DFT results

| crystal | space group | system | theory | result | expt. |
|---|---|---|---|---|---|
| rock-salt TlI | - | - | GGA-PBEsol | α$_{V}$/3 (300 K) 35.43 ppm/K; isobaric heat capacity at 300 K 52.68 J/(mol K); 298.15 K entropy 126.98 J/(mol K) | TlI (Cmcm): linear thermal expansion coefficient = 45 10⁻⁶/K (300 K), heat capacity = 52.51 J/(mol K) (298 K), standard entropy = 128 J/(mol K) (298.15 K, evaluated compilation) |
| Lu$_{2}$ThO$_{4}$F$_{2}$ | P$\bar{3}$m1 | element: Th | PBEsol, harmonic, at constant volume | isochoric heat capacity at T = 298 K from harmonic lattice dynamics (DFT-PBEsol) 186.3 J/(mol K) | - |
| Zr$_{5}$Tl$_{3}$Sn | P6$_{3}$/mcm | - | PBEsol, quasi-harmonic to first order, at constant pressure, with the electrons' part, if any | molar heat capacity C$_{p}$ at 300 K using the PBEsol functional 228.6 J/(mol K) | - |
| AlBAs$_{2}$ | R3m | - | GGA-PBEsol | 298.15 K entropy 90.44 J/(mol K) | - |
| ferruccite (NaBF4) | Cmcm | - | r2SCAN, quasi-harmonic to first order, at constant pressure | heat capacity at constant pressure at 300 K (r2SCAN) 114.6 J/(mol K) | heat capacity = 120.3 J/(mol K) (298.15 K, evaluated compilation) |
| hexagonal PtPb | - | - | PET-OMAD-S (machine-learned potential) | 298.15 K entropy 99.48 J/(mol K) | - |
| LaO$_{2}$H | P2$_{1}$3 | - | a learned potential, quasi-harmonic to first order, at constant pressure, on a structure that the potential relaxed and DFT didn't | heat capacity at constant pressure at 300 K by a learned potential 68.4 J/(mol K) | - |
| LiCu3 | Pm-3m | - | PET-OMAD-S (machine-learned potential) | α$_{V}$/3 (300 K) 17.96 ppm/K; Grüneisen parameter at 300 K 1.753; isobaric heat capacity at 300 K 91.60 J/(mol K); 298.15 K entropy 113.92 J/(mol K) | - |
| GaF3 | R-3c | - | PET-OMAD-S (machine-learned potential) | lowest optical phonon frequency at Γ (imaginary shown as negative) 129.5 cm-1; α$_{V}$/3 (300 K) 22.87 ppm/K; α$_{⊥c}$(300 K) 35.41 ppm/K; linear expansion coefficient α$_{∥c}$ at 300 K -2.187 ppm/K; Grüneisen parameter at 300 K 0.745; isobaric heat capacity at 300 K 83.68 J/(mol K) | heat capacity = 88.8 J/(mol K) |
| CoSeS | P2$_{1}$3 | double counting: fixed, kelvin: 600 | PBEsol+DMFT at 600 K with a fixed double counting | minimum of the magnetic-ion character at the VBM and at the CBM (DMFT, 0 if gapless or if the gap is set by a wide band) 0.0 %; electronic heat capacity coefficient by DMFT 19.5 mJ/(mol K²) | - |
| hcp Mg | - | - | GGA-PBEsol | α$_{V}$/3 (300 K) 23.02 ppm/K; Grüneisen parameter at 300 K 1.491; isobaric heat capacity at 300 K 24.50 J/(mol K); 298.15 K entropy 31.64 J/(mol K) | linear thermal expansion coefficient = 24.8 10⁻⁶/K (polycrystal, 298 K, CRC Handbook value), Grüneisen parameter = 1.51 (298 K, from measured expansion, compressibility, heat capacity), heat capacity = 24.62 J/(mol K) (hcp, 293 K), standard entropy = 7.77 cal/(mol K) (298 K, heat capacity integration) |
| cubic perovskite LaNiO$_{3}$ | - | j: 0.47, double counting: following, kelvin: 600 | PBEsol+DMFT at 600 K with J = 0.47 eV, paramagnetic | energy gap from paramagnetic DMFT 0.0 eV; DMFT mass renormalization 1.8; linear specific-heat coefficient γ (DMFT, per f.u.) 5.5 mJ/(mol K²); maximum persistent local magnetic moment along one axis in the paramagnetic state (DMFT) 0.3 μB; largest instantaneous local magnetic moment along one axis from DMFT 1.21 μB | LaNiO3 (R-3c): band gap = 0 eV (a metal, no gap), Sommerfeld coefficient = 11.7 mJ/(mol K²) (on a single crystal) |
| PbCdS$_{2}$ | R$\bar{3}$m | - | PBEsol, harmonic, at constant volume | isochoric heat capacity at T = 298 K from harmonic lattice dynamics (DFT-PBEsol) 96.0 J/(mol K) | - |
| CaCu | Pm-3m | - | a learned potential, harmonic, at constant volume, on a structure that the potential relaxed and DFT didn't | MLIP harmonic C$_{V}$(298 K) 48.2 J/(mol K) | - |
| TaRuN | P4/nmm | - | GGA-PBEsol | lowest optical phonon frequency at Γ (imaginary shown as negative) 70.08 cm-1; α$_{V}$/3 (300 K) 6.696 ppm/K; Grüneisen parameter at 300 K 2.152; isobaric heat capacity at 300 K 64.02 J/(mol K); 298.15 K entropy 81.03 J/(mol K) | - |
| ZnCo(PO$_{4}$)(OH) | P$\bar{1}$ | - | harmonic phonons (r2SCAN+U, with PBEsol+U's Born charges) | ⟨ω$_{ph}$⟩ (r2SCAN+U) 580 cm-1; phonon ω$_{max}$ (r2SCAN+U) 3624 cm-1; zero-point vibrational energy (ZPVE) calculated with r2SCAN+U 107.9 meV atom⁻¹; r2SCAN+U harmonic constant-volume heat capacity at 298 K 144.9 J/(mol K) | - |
| CsCl-type RuSi | Pm$\bar{3}$m | - | GGA-PBEsol | α$_{V}$/3 (300 K) 7.941 ppm/K; Grüneisen parameter at 300 K 2.248; isobaric heat capacity at 300 K 44.76 J/(mol K); 298.15 K entropy 46.92 J/(mol K) | - |
| TaMo$_{2}$ | I4/mmm | - | PET-OMAD-S (machine-learned potential) | 298.15 K entropy 92.40 J/(mol K) | - |
| Ni3Sn | Fm-3m | double counting: fixed, kelvin: 600 | PBEsol+DMFT at 600 K with a fixed double counting, paramagnetic | energy gap from paramagnetic DMFT 0.0 eV; DMFT mass renormalization 1.5; linear specific-heat coefficient γ (DMFT, per f.u.) 8.8 mJ/(mol K²); maximum persistent local magnetic moment along one axis in the paramagnetic state (DMFT) 0.2 μB; largest instantaneous local magnetic moment along one axis from DMFT 1.00 μB | Ni3Sn (P63/mmc): band gap = 0 eV (a metal, no gap), Sommerfeld coefficient = 9 mJ/(mol K²) (from the heat capacity, on a polycrystal) |
| Ag | Fm-3m | - | GGA-PBEsol | α$_{V}$/3 (300 K) 16.70 ppm/K; Grüneisen parameter at 300 K 2.450; isobaric heat capacity at 300 K 25.32 J/(mol K); 298.15 K entropy 41.35 J/(mol K) | linear thermal expansion coefficient = 19 10⁻⁶/K (298 K), Grüneisen parameter = 2.4 (close-packed), heat capacity = 25.3 J/(mol K) (fcc, 298 K), standard entropy = 42.55 J/(mol K) (native silver, 298 K) |
| Sr$_{4}$IrPt$_{3}$ | P6$_{3}$/mmc | - | a learned potential, harmonic, at constant volume, on a structure that the potential relaxed and DFT didn't | MLIP harmonic C$_{V}$(298 K) 195.2 J/(mol K) | - |
| NaCaCl3 | Imm2 | - | PBEsol, harmonic | ratio of upper to lower edge frequency of the lowest phonon band gap (PBEsol, 1 if no gap) 1; harmonic ZPVE at the GGA-PBEsol level 27.8 meV atom⁻¹; phonon entropy at 298 K calculated with the PBEsol functional 182.5 J/(mol K) | - |
| LiLuO$_{2}$ | I4$_{1}$/amd | - | r2SCAN, harmonic, at constant volume | r²SCAN-calculated harmonic lattice heat capacity C$_{v}$ at 298 K 82.0 J/(mol K) | - |
| Pd6SiSb2 | P-62m | - | a learned potential, harmonic, at constant volume, on a structure that the potential relaxed and DFT didn't | MLIP harmonic C$_{V}$(298 K) 213.3 J/(mol K) | - |